Computed values

Task: estimate the DFT-r2SCAN result for Al2NaO12P3Rb2 (P21/c).
Answer: volume 14.1 Å³/atom

Q: What does PET-OMat-S+D3(BJ) (machine-learned potential) give for a 2D sheet of ClSbSe (P21/m) (2 ML)?
A: The cleavage energy is 0.26 J/m2.

Task: estimate the DFT-r2SCAN result for Ag2CdGeS4 (Pna21) (remark: signs depend on the cell's orientation).
Answer: second-harmonic coefficient (d33) -23.8 pm/V, second-harmonic coefficient (d31) 9.72 pm/V and second-harmonic coefficient (d32) 6.65 pm/V

Task: estimate the r2SCAN+rVV10, with independent particles result for AgNb2Te4 (C2/m).
Answer: film's extinction coefficient k at 248 nm 2.36 and film's refractive index n at 248 nm 2.31

Task: estimate the evGW0@r2SCAN result for MgPbSe3Sn (Imm2).
Answer: calculated smallest direct gap 1.351 eV

Q: What does r2SCAN+U give for Tutton salt Tl2Co(SeO4)2·6H2O?
A: The mean electron effective mass is 2.70 m_e.

Q: What does r2SCAN+rVV10 give for Cs2GeTe3 (C2/m)?
A: The volume is 44.0 Å³/atom.

Q: What does DFT-r2SCAN give for MgTi4N5 (C2/m)?
A: The phonon-limited resistivity at 300 K along the best direction is 32.79 μΩ cm, the ratio of the highest to the lowest resistivity by direction is 1.35, the phonon-limited resistivity at 77 K by Ziman's formula in r2SCAN is 2.93 μΩ cm, the rise of the phonon-limited resistivity with temperature at 300 K in r2SCAN is 0.442 % per K, the Drude lifetime of the electrons at 300 K in r2SCAN is 5.8 fs and the plasma energy in r2SCAN is 4.68 eV.

Task: estimate the DFT-r2SCAN result for AuHfRh2 (P4/mmm).
Answer: bulk modulus 219 GPa

Q: What does HSE06+D3(BJ) give for tellurium substituting for selenium (Te_Se) (site 6 of 7) in ordered Sn0.75Ge0.25S0.25Se1.75 (Cm) (1 in every 21 substituted)?
A: The calculated widest gap near the Fermi level is 0.787 eV and the calculated gap between filled and empty levels is 0.787 eV.

Task: estimate the DFT-r2SCAN result for GeRu5Ta4 (P4/mmm).
Answer: plasma frequency 4.61 eV, rms Fermi velocity 4.26 ×10⁵ m/s, resistivity times mean free path 11.2 ×10⁻¹⁶ Ω m², lowest plasma frequency 2.53 eV, highest plasma frequency 5.35 eV and resistivity times mean free path along best axis 8.58 ×10⁻¹⁶ Ω m²

Q: What does r2SCAN+U give for MnSn2F11 (C2)?
A: The magnetisation is 0.26 T.

Q: What does r2SCAN+rVV10 with HSE06 band edges give for vanadium substituting for silver in orthorhombic AgCl2Cs (optimal growth conditions for forming the defect) (remark: further charges may be stable)?
A: The formation energy with Fermi level at valence band top (charge +3) is 0.34 eV, the formation energy with Fermi level at valence band top (charge +2) is -0.58 eV, the formation energy with Fermi level at valence band top (charge +1) is 0.34 eV and the formation energy with Fermi level at valence band top (charge 0) is 3.37 eV.

Q: What does DFT-r2SCAN give for the 119Sn Mössbauer spectrum of La3Ni4Sn4 (Immm)?
A: The mean isomer shift against CaSnO3 or SnO2 is 1.75 mm/s.

Q: What does DFT-r2SCAN give for HfO2 covered by largely disordered CaZr, with 2 interfacial O atoms per nm² (remark: a learned potential made the glass; this method failed its lab check)?
A: The effective work function is 3.255 eV.

Q: What does r2SCAN shifted to the HSE06 gap give for Ag3Cd4CsF12 (Im-3)?
A: The refractive index at long wavelengths is 1.62, the electronic permittivity is 2.61, the refractive index at 589 nm is 1.63, the Abbe number is 46, the onset of direct absorption at 1 per μm is 4.17 eV and the calculated onset above band gap is 1.08 eV.

Q: What does DFT-r2SCAN give for AuGe2In3La3 (P-62m)?
A: The unscreened plasma energy of free electrons is 2.64 eV, the least unscreened plasma energy over polarisations is 2.27 eV, the lowest plasmon is 11.98 eV, the sunlight absorbed by an opaque piece is 42 %, the daylight through a 10 nm film is 20 % and the width of hyperbolic range is 0.00 eV.

Q: What does SCAN give for Br6Rb3Sb (Fm-3m)?
A: The calculated smallest direct gap is 3.100 eV.

Task: estimate the DFT-PBEsol result for HfSi4WZr2 (Pmm2) (keeping the HfWTi2Si4 lattice).
Answer: density of states within about 0.2 eV of the Fermi level 0.500 states/eV per atom

Task: estimate the DFT-r2SCAN result for neutral interstitial strontium (Sr_i) in Bi5Sr8Zn (I-4) (relative to the pure elements, supercell of 28 atoms) (remark: doubtful: a label or description may not fit the structure that was computed).
Answer: formation energy 1.24 eV

Task: estimate the DFT-r2SCAN result for Al3Fe6Mn (P21/m).
Answer: calculated band gap 0.00 eV

Q: What does DFT-HSE06 give for TaSbO5 (Cc)?
A: The calculated least direct gap is 4.14 eV.

Experiment gives Ni2SnZr (Fm-3m) a volume of 15.45 Å³/atom (diffraction).
Task: estimate the DFT-PBEsol result for Ni2SnZr (P63/mmc).
Answer: volume 15.6 Å³/atom

Task: estimate the r2SCAN+U+rVV10 result for Br7Cu2Rb3 (Ccce).
Answer: nearest neighbours (Cu–Br) 2.39 Å and nearest neighbours (Rb–Br) 3.39 Å